DFT results

According to HISS, AlIn4P2As3 (space group P1) has a calculated max. energy gap near EF of 1.479 eV and a calculated occupied-unoccupied gap of 1.479 eV.
According to HSE, Se at the I position (SeI) in a sheet of ZrS2I2 (1 in 12) has a calculated max. energy gap near EF of 1.382 eV, a calculated occupied-unoccupied gap of 1.382 eV, a net μ_spin per cell of 1 Bohr magnetons and a maximum site-projected spin moment of 0.600 Bohr magnetons.
According to PBEsol0, V2Mg3O8 (space group R-3m) has a calculated max. energy gap near EF of 5.893 eV and a calculated occupied-unoccupied gap of 5.893 eV. When V2Mg3O8 (Cmce) is measured, the optical gap is 3.85 eV (fundamental absorption boundary, optical absorption).
At the HSE level, beta-Y2NCl3 (space group C2/m) shows a calculated max. energy gap near EF of 3.109 eV and a calculated occupied-unoccupied gap of 3.109 eV.
At the HISS level, epsilon-InSe shows a calculated max. energy gap near EF of 1.473 eV and a calculated occupied-unoccupied gap of 1.473 eV. Measurements on it find a band gap of 1.31 eV (4 K, near-band-edge photoluminescence peak).
At the HSE level, S at the O position (SO) (site 2 of 10) in ordered Ta0.5Nb1.5O5 (space group P1) (1 in 20) shows a calculated max. energy gap near EF of 2.384 eV and a calculated occupied-unoccupied gap of 2.384 eV.
According to AM05, Sb at the Te position (SbTe) in CaGeTe2 (space group R-3m) (1 in 14) has a calculated max. energy gap near EF of 1.556 eV and a calculated occupied-unoccupied gap of 0.000 eV.
According to HSE, Ga at the In position (GaIn) in Al4InP3Sb2 (space group R3m) (1 in 4) has a calculated max. energy gap near EF of 1.146 eV and a calculated occupied-unoccupied gap of 1.146 eV.
At the OFR2 level, a neutral Zn vacancy defect (VZn) (site 4 of 4) in Zn4HgS4Se (space group Cm) (30-atom cell) (remark: doubtful: the moment doesn't fit the electron count, so bands are partly filled on this k-mesh) shows a calculated max. energy gap near EF of 1.038 eV and a calculated occupied-unoccupied gap of 0.000 eV.
At the BEEF-vdW level, In at the Bi position (InBi) (7-fold site) in β-NbBiO4 (1 in 4) shows a calculated max. energy gap near EF of 2.745 eV and a calculated occupied-unoccupied gap of 2.745 eV. As measured, NbBiO4 (P-1) has an optical gap of 3.36 eV (at an unstated temperature, by diffuse reflectance, on a polycrystal).
According to GGA-PBEsol, Ti at the In position (TiIn) in tetragonal InAgSe2 (1 in 8) (remark: doubtful: the moment doesn't fit the electron count, so bands are partly filled on this k-mesh) has a calculated max. energy gap near EF of 0.214 eV and a calculated occupied-unoccupied gap of 0.000 eV. Experimentally, undoped InAgSe2 (I-42d) has a band gap of 1.19 eV (optical transmission edge).
At the HISS level, Ga at the Ge position (GaGe) in Mg2GeO4 (space group Imma) (1 in 4) shows a calculated max. energy gap near EF of 4.859 eV, a calculated occupied-unoccupied gap of 0.000 eV, a net μ_spin per cell of 1 Bohr magnetons and a maximum site-projected spin moment of 0.331 Bohr magnetons. Experimentally, Mg2GeO4 (spinel, Fd-3m) has an optical gap of 5.1 eV (film, spectroscopic ellipsometry).
According to r2SCAN0, Mn at the Ti position (MnTi) in ramsdellite TiO2 (space group Pnma) (1 in 16) has a calculated max. energy gap near EF of 4.638 eV, a calculated occupied-unoccupied gap of 4.638 eV, a net μ_spin per cell of 3 Bohr magnetons and a maximum site-projected spin moment of 2.787 Bohr magnetons. Measurements on undoped TiO2 (phase not stated) find a band gap of 3.0 eV (bulk).
At the DD-r2SCANH level, ordered GaSe0.5S0.5 (space group R-3m) shows a calculated max. energy gap near EF of 2.355 eV and a calculated occupied-unoccupied gap of 2.355 eV.
At the HSE06+D3 level, Al3B3N5P (space group Cm) (remark: doubtful: a reported test of magnetic order or of stability may not show what is said of it) shows a calculated max. energy gap near EF of 2.766 eV and a calculated occupied-unoccupied gap of 2.766 eV.
According to HSE, neutral interstitial Mg (Mg_i) in SnPb2MgTe4 (space group P2/m) (32-atom cell) has a calculated max. energy gap near EF of 0.417 eV and a calculated occupied-unoccupied gap of 0.000 eV.
At the PBE0 level, Rh at the In position (RhIn) (site 1 of 2) in bixbyite In2O3 (1 in 16) (remark: doubtful) shows a calculated max. energy gap near EF of 2.547 eV. Experiment gives undoped In2O3 (Ia-3) a band gap of 2.6 eV (298 K, indirect).
At the r2SCAN+D3(BJ) level, Ag2MgGeS4 (space group I-4) shows a calculated max. energy gap near EF of 1.758 eV and a calculated occupied-unoccupied gap of 1.758 eV.
According to r²SCAN, anticotunnite Li2S has a calculated max. energy gap near EF of 4.542 eV and a calculated occupied-unoccupied gap of 4.542 eV.
At the MS1 level, ringwoodite (Mg2SiO4) shows a calculated max. energy gap near EF of 5.863 eV and a calculated occupied-unoccupied gap of 5.863 eV. As measured, Mg2SiO4 (forsterite, Pnma) has an optical gap of 7.5 eV (single crystal, onset of absorption, possibly excitonic, band gap may be higher, optical transmission).
At the M06-SX level, TiSrF5 (space group C2/c) shows a calculated max. energy gap near EF of 4.321 eV, a calculated occupied-unoccupied gap of 4.043 eV and a maximum site-projected spin moment of 0.919 Bohr magnetons.
According to HSE, MnNaCs2H6 (space group P-3m1) (remark: doubtful) has a calculated max. energy gap near EF of 2.197 eV.
At the LDA level, Zn substituting for Ga in In2GaAlS6 (space group C2/c) (1 in 4) shows a calculated max. energy gap near EF of 1.052 eV and a calculated occupied-unoccupied gap of 0.000 eV.
According to SOGGA, a neutral S vacancy defect (VS) (site 2 of 3) in a sheet of Sb2S3 (30-atom cell) has a calculated max. energy gap near EF of 0.737 eV and a calculated occupied-unoccupied gap of 0.737 eV.